Computed values

According to QSGW with the vertex, LiBC in P6_3/mmc, #194 has a vertex-corrected QSGW band gap of 1.85 eV and a vertex-corrected QSGW direct band gap of 2.18 eV.

At the QSGW with the vertex level, CaO3 in Aea2, #41 shows a vertex-corrected QSGW band gap of 6.91 eV and a vertex-corrected QSGW direct band gap of 6.91 eV.

At the QSGW with the vertex level, KSnAs in P6_3mc, #186 shows a vertex-corrected QSGW band gap of 1.49 eV and a vertex-corrected QSGW direct band gap of 1.49 eV. Experiment gives it a band gap of 0.65 eV (powder, diffuse reflectance).